First-principles data

formula & symmetry & case & measured & functional & result \\
\hline
tetragonal BaO2 & I4/mmm & +2.4% biaxial strain in the (001) plane & unstrained BaO2 (I4/mmm): volume = 16.33 Å³/atom (diffraction) & GGA-PBE & average volume per atom 18 Å³ per atom \\
AlB2-type lutetium diboride & - & - & volume = 11.26 Å³/atom (diffraction) & GGA-PBE & average volume per atom 11 Å³ per atom \\
monoclinic LiMgF$_{3}$ & P2$_{1}$/c, No. 14 & - & - & GGA-PBEsol & calculated E$_{gap}$ 7.4 eV \\
platinum disulfide & - & nanosheet, two layers, parallel, S over Pt & - & PBE+D3(BJ) & interlayer binding energy of the bilayer 0.412 J m-2 \\